HSE06 gives ScAl7N8 (Cm) a computed energy band gap of 5.36 eV.
OFR2 gives ordered KAuSe₀.₅S₂.₅ (C2, #5) a computed energy band gap of 1.71 eV.
HSE06 gives Ba₃AlN₃ (barium aluminum nitride) (P6₃/m, #176) a computed energy band gap of 1.09 eV.
an optimally tuned hybrid with spin-orbit coupling predicts that otavite (CdCO3) (R-3c) has a computed energy band gap of 6.23 eV.
HSE06 gives a random solid solution of AgInₓAl₁₋ₓO₂ (x = 0.5) (R3̄m, #166) a computed energy band gap of 2.17 eV.
HSE12 gives MoSeTe (R3m, #160) (+3% (0001) biaxial strain, out-of-plane dimension fixed) a computed energy band gap of 1.00 eV.
HSE06 predicts that MnFe₃Te₄ (manganese iron telluride) (Cm, #8) has a computed energy band gap of 1.34 eV.
HSE06 gives Rb₅OsO₆ (rubidium osmium oxide) (C2/m, #12) a computed energy band gap of 1.32 eV.
HSE06 gives SrCaCo4As4 (I422) a computed energy band gap of 0.00 eV.
r2SCAN+rVV10 predicts that BiRh₂AsTe₂ (P2₁, #4) has a computed energy band gap of 0.30 eV.
HSE06 gives Nd₂(HPO₃)₃·H₂O (P2₁/c, #14) (remark: 4f levels left out) a computed energy band gap of 7.48 eV.
HSE06 predicts that Ni₂CoSe₄ (nickel cobalt selenide) (P1̄, #2) has a computed energy band gap of 0.00 eV.
Experiment gives GaAs0.5P0.5 (alloy, F-43m) a band gap of 2.0 eV (300 K). PBEsol gives ordered GaAs₀.₅P₀.₅ (Pmc2₁, #26) ((1,1) superlattice) a computed energy band gap of 0.91 eV.
r2SCAN predicts that Na₂Tl₂MnO₆ (sodium thallium manganese oxide) (C2/m, #12) has a computed energy band gap of 1.52 eV.
r2SCANh predicts that BaK₂GeSSe₃ (P1, #1) (cell parameters taken from BaAg₂GeSSe₃) has a computed energy band gap of 2.49 eV.
r2SCAN gives CaBeF₄ (calcium beryllium fluoride) (I4₁/a, #88) (shear strain of +5.4% between the [110] and [001] directions) a computed energy band gap of 9.06 eV.
HSE06 predicts that a random solid solution of AgIn(Te₁₋ₓSeₓ)₂ (x = 0.375) (I4̄2d, #122) has a computed energy band gap of 0.88 eV.
In experiments on CdS (greenockite, P63mc), the band gap is 2.4 eV. HSE06 predicts that CdS (cadmium sulfide) (P4/nmm, #129) has a computed energy band gap of 2.03 eV.
r2SCAN gives ordered ScAuGe₀.₅Si₀.₅ (Pm, #6) a computed energy band gap of 0.43 eV.
r2SCAN+rVV10 predicts that RuWO₆ (ruthenium tungsten oxide) (P4/m, #83) has a computed energy band gap of 0.00 eV.
HSE06 predicts that Hf₂ZrNi₂Pd₂As₄ (Fmm2, #42) has a computed energy band gap of 0.55 eV.
HSE06 predicts that intermetallic LaNbPt₂Sn₂ (Pmn2₁, #31) has a computed energy band gap of 0.89 eV.
HSE06 predicts that Ca2NiWO6 (P21/c) has a computed energy band gap of 4.28 eV.
LDA predicts that intermetallic WAg₂Cu (I4/mmm, #139) (cell parameters taken from WRh₂Cu) has a computed energy band gap of 0.00 eV.